DFT results

DFT (r2SCAN) gives orthorhombic MgSnN2 (at 300 K) a median free path (heat carriers) of 400 nm, a median speed (heat carriers) of 3.4 km/s and a median lifetime (heat carriers) of 100 ps. rVV10 gives C8H12N4 [P-1, no. 2] a volume of 9.2 Å³ per atom. As measured, it has a volume of 9.86 Å³/atom (183 K, diffraction). DFT (r2SCAN) gives LiSr3IrO6 [R-3c, no. 167] a lattice constant a of 9.633 Å and a lattice constant c of 11.11 Å. r2SCAN with HSE06 band edges gives aluminum on the arsenic site in wurtzite AlAs a zero phonon line (electron capture at charge 0) of 1.33 eV, a relaxation energy (electron capture at charge 0) of 0.23 eV, a mean phonon energy (electron capture at charge 0) of 36 meV and an emission peak if radiative (electron capture at charge 0) of 1.10 eV. DFT (r2SCAN) gives BiMo2S2 [P2_1/m, no. 11] a computed band gap with spin-orbit coupling of 0.00 eV. DFT (r2SCAN) gives Zr7N8 [P-1, no. 2] an elastic constant (C44) of 151 GPa, an elastic constant (C55) of 161 GPa, an elastic constant (C66) of 152 GPa, an elastic constant (C14) of 1.9 GPa, an elastic constant (C15) of -16.2 GPa and an elastic constant (C16) of -10.6 GPa. DFT (r2SCAN) gives Ca2Pd5Bi [I4mm] a bulk modulus of 80 GPa. r2SCAN + spin-orbit coupling predicts that Sr8Cu3In4N5 [Immm] (remark: The undoped crystal's own electrons and holes change the coefficient by 10 μV/K or more up to 10²⁰ per cm³ at 300 K, up to 10²⁰ at 600 K and up to 10²¹ at 900 K, and the second set's often at heavier doping and lower temperature too. Those values, of which some even have their sign reversed, hang on the overlap, and on giving electrons and holes the same relaxation time. r2SCAN can close a real gap) has a undoped Seebeck coefficient (c, 300 K) of 69 μV/K, a undoped Seebeck coefficient (c, 600 K) of 53 μV/K and a undoped Seebeck coefficient (c, 900 K) of 17 μV/K. r2SCAN + spin-orbit coupling gives C4H12N2O13Sr2 [P-1, no. 2] a r2SCAN gap with the coupling of 3.56 eV. DFT (r2SCAN) gives Sm3NiAlS7 [P6_3, no. 173] (at 600 K) a lattice thermal conductivity within one 100 nm grain (a) of 0.73 W/(m K), a lattice thermal conductivity within one 100 nm grain (b) of 0.73 W/(m K) and a lattice thermal conductivity within one 100 nm grain (c) of 1.1 W/(m K). DFT (r2SCAN) gives Mn3Ni24Ge5 [R-3m, no. 166] a computed band gap of 0.00 eV. r2SCAN + spin-orbit coupling gives conduction electrons in beta-GeSe2 a Seebeck coefficient at 600 K (doping 1e+18 per cm³) of -615 μV/K, a Seebeck coefficient at 600 K (doping 1e+19 per cm³) of -417 μV/K, a Seebeck coefficient at 600 K (doping 1e+20 per cm³) of -222 μV/K and a Seebeck coefficient at 600 K (doping 1e+21 per cm³) of -52 μV/K. DFT (LDA) predicts that AlNbO4 [Cmmm] (+1.5% uniaxial strain along [100]) has a computed band gap of 1.37 eV. DFT (r2SCAN) gives La2CoAgC [P4/mmm] a states at the Fermi level of 0.45 per eV per atom. r2SCAN+rVV10 predicts that AuSb3 [R-3m, no. 166] has a computed band gap of 0.00 eV. PBE0 predicts that Sn on In's site next to a vacancy of Zn in InGaZnO4 [P2/m] (an ordered alloy) (remark: Sn_In–v_Zn can rearrange into a lower defect) has a binding energy (positive if they attract) (Sn_In(+1) + v_Zn(-2) → Sn_In–v_Zn(-1)) of 0.71 eV. r2SCAN+rVV10 predicts that ZrSi (111) [Cmcm] on a PtF4 (110) [Fdd2] substrate has a shortest distance across of 1.60 Å and an interface dipole of -3.56 eV. r2SCAN+rVV10 predicts that BaAg3Al2 [P6/mmm, no. 191] has a bulk modulus of 69 GPa. r2SCAN+rVV10 gives La3ScS6 [P21/m] an energy above hull of 57 meV/atom, a cohesive energy of 5.96 eV/atom and a density of 4.39 g/cm³. r2SCAN+rVV10 gives Pd2B (010) [Pnnm] on an InGaSb2 (112) [P-4m2] [zincblende (110)] substrate (remark: this method failed a lab check: work of separation) a work of separation of 1.58 J/m². PET-OMAD-S (machine-learned potential) gives ordered Sc0.4In0.4Al0.2N [R3m, no. 160] a lowest optical phonon at the zone centre (negative if imaginary) of 91.44 cm⁻¹. PET-OMat-S (machine-learned potential) predicts that Ti3MoAl2 [P-3m1, no. 164] has a bulk modulus of 133 GPa. r2SCAN with HSE06 band edges predicts that a native lanthanum interstitial in LaY3O6 [C2, no. 5] (in the growth that favours it most) has a formation energy with Fermi level at valence band top (charge +3) of -7.29 eV, a formation energy with Fermi level at valence band top (charge +2) of -3.58 eV, a formation energy with Fermi level at valence band top (charge +1) of 0.69 eV, a formation energy with Fermi level at valence band top (charge 0) of 5.09 eV, a formation energy with Fermi level at valence band top (charge -1) of 9.96 eV and a formation energy with Fermi level at valence band top (charge -2) of 14.87 eV. r2SCAN+SOC gives Al2In2NP3 [Cm, no. 8] a computed band gap of 0.37 eV.